- CuCrO2 (R-3m, hexagonal axes, Z = 3, polycrystal, XRD): volume of the conventional unit cell (measured) 131.1 Å³, or 10.92 Å³ per atom
- EuHg2 (AlB2 type, P6/mmm, Z = 1): volume of the conventional unit cell (measured) 79.26 Å³, or 26.42 Å³ per atom
- LuCo4Ge2 (ZrFe4Si2 type, P42/mnm, 14 atoms per cell): volume of the conventional unit cell (measured) 193.6 Å³, or 13.83 Å³ per atom
- Al3Gd (hexagonal, P63/mmc, 8 atoms per cell): volume of the conventional unit cell (measured) 159.7 Å³, or 19.96 Å³ per atom
- C12H12CdI2N6 (P-1, 33 atoms per cell, 296 K, diffraction): volume of the conventional unit cell (measured) 408.1 Å³, or 12.37 Å³ per atom
- Ag2H5C5SNCl2 (P21/c, 64 atoms per cell, 293 K, diffraction): volume of the conventional unit cell (measured) 855.3 Å³, or 13.36 Å³ per atom
- H5C5SNO (Pna21, Z = 4, 294 K, diffraction): volume of the conventional unit cell (measured) 587.4 Å³, or 11.30 Å³ per atom
- CaCO3 (R-3c, hexagonal axes, Z = 6, diffraction): volume of the conventional unit cell (measured) 367.8 Å³, or 12.26 Å³ per atom
- Ga2Cu3Se6O18 (P21/c, 58 atoms per cell, 293 K, diffraction): volume of the conventional unit cell (measured) 758.7 Å³, or 13.08 Å³ per atom
- EuMg2Bi2 (P-3m1, 5 atoms per cell, 173 K, diffraction): volume of the conventional unit cell (measured) 154.5 Å³, or 30.90 Å³ per atom
- NiFe2O4 (Fd-3m, 56 atoms per cell, powder XRD): volume of the conventional unit cell (measured) 576.1 Å³, or 10.29 Å³ per atom
- Fe3Th7 (P63mc, Z = 2): volume of the conventional unit cell (measured) 519 Å³, or 25.95 Å³ per atom
- Mg3Ni20B6 (Fm-3m, Z = 4, diffraction): volume of the conventional unit cell (measured) 1181 Å³, or 10.18 Å³ per atom
- Li2GeAu (F-43m, 16 atoms per cell, diffraction): volume of the conventional unit cell (measured) 234.9 Å³, or 14.68 Å³ per atom
- NaTl2MoF6 (Fm-3m, 40 atoms per cell, diffraction): volume of the conventional unit cell (measured) 647 Å³, or 16.17 Å³ per atom
- BaPbO3 (orthorhombic distorted perovskite, Imma, 20 atoms per cell, ceramic, 300 K, Ibmm setting, X-ray powder diffraction): volume of the conventional unit cell (measured) 310.3 Å³, or 15.52 Å³ per atom
- PmOCl (PbFCl type, P4/nmm, Z = 2): volume of the conventional unit cell (measured) 108.9 Å³, or 18.15 Å³ per atom
- CaAg2 (Imma, Z = 4, diffraction): volume of the conventional unit cell (measured) 276.6 Å³, or 23.05 Å³ per atom
- C4H8O5N2 (Pnma, 76 atoms per cell, 270 K, diffraction): volume of the conventional unit cell (measured) 704 Å³, or 9.26 Å³ per atom
- Zn(InS2)2 (P-3m1, Z = 2, structure determination): volume of the conventional unit cell (measured) 316.8 Å³, or 22.63 Å³ per atom
- CaB2H13N3 (P21/c, 76 atoms per cell, 298 K, diffraction): volume of the conventional unit cell (measured) 683.4 Å³, or 8.99 Å³ per atom
- CuCO5N3H7 (Pnma, Z = 4, 150 K, diffraction): volume of the conventional unit cell (measured) 652.4 Å³, or 9.59 Å³ per atom
- N2 (hexagonal, P63/mmc, Z = 2, 39 K): volume of the conventional unit cell (measured) 92.69 Å³, or 23.17 Å³ per atom
- CeRu4Sb12 (filled skutterudite, Im-3, 34 atoms per cell): volume of the conventional unit cell (measured) 795.5 Å³, or 23.40 Å³ per atom